First-principles data

vdW-DF3-opt1 gives Mg3CdSe4 [P-43m, #215] a calculated electronic band gap of 1.91 eV. N12 predicts that Mg2Cd4TeSSe4 [C2/m, #12] ((001) plane strained biaxially by -1.5%) has a calculated electronic band gap of 0.00 eV. DFT-r2SCAN gives AgGa3As2Se2 [P-4m2, #115] a calculated electronic band gap of 0.42 eV. DFT-HSE06 predicts that CuSb3(PO4)6 [R3, #146] has a calculated electronic band gap of 2.98 eV. DFT-HSE06 gives Sr3SnCl8 [I4/mmm, #139] a calculated electronic band gap of 4.66 eV. DFT-r2SCAN predicts that Ca2MgSe3 [Immm, #71] has a calculated electronic band gap of 2.76 eV. r2SCANh predicts that Zn10Si9As14P2Te4 [C2, #5] has a calculated electronic band gap of 1.92 eV. DFT-HSE06 gives a (10-10) slab of Pt3Bi4Te2 [P31m, #157] (18.3-Å-thick slab) a calculated electronic band gap of 0.00 eV. DFT-HSE06 gives BaAg2SiSe2Te2 [C2, #5] a calculated electronic band gap of 1.24 eV. DFT-r2SCAN gives Mg2MnWN4 [P21/m, #11] a calculated electronic band gap of 0.00 eV. DFT-HSE06 gives quadruple perovskite DyCu3Mn4O12 (remark: 4f levels left out) a calculated electronic band gap of 0.00 eV. DD-RSH-CAM with spin-orbit coupling gives Sr4Al6WO16 [I-43m, #217] a calculated electronic band gap of 7.73 eV. AM05+SOC predicts that Cu3PS4 [P-43m] has a calculated electronic band gap of 0.00 eV. DFT-HSE06 gives C14H32N2O8P2 [P-1, #2] a calculated electronic band gap of 5.67 eV. DFT-HSE06 gives a chemically disordered alloy of Zn0.25Mg0.75SiN2 [Pna21, #33] a calculated electronic band gap of 5.28 eV. mBEEF predicts that tin ditelluride [P21/c, #14] has a calculated electronic band gap of 0.51 eV. r2SCANh predicts that BaSrLuBiO6 [Pc] has a calculated electronic band gap of 3.37 eV. DFT-HSE06 predicts that LaSO [I4/mmm] has a calculated electronic band gap of 3.11 eV. In experiments on LaSO (Cmce), the band gap is 2.56 eV (powder, diffuse reflectance). DFT-r2SCAN predicts that Sc3CoGe3 [C2/m, #12] has a calculated electronic band gap of 0.00 eV. HSE12 predicts that Zr3SiS [Cmcm, #63] has a calculated electronic band gap of 0.00 eV. DFT-HSE06 gives C12H12BrPS [P-1, #2] a calculated electronic band gap of 3.42 eV. DFT-r2SCAN predicts that NaBH4 [Pnma] has a calculated electronic band gap of 7.06 eV. PBE0 gives MgZn2Cl6 [C2/m] a calculated electronic band gap of 6.67 eV. DFT-HSE06 gives Y7CoSe5 [Cmc21, #36] a calculated electronic band gap of 0.00 eV.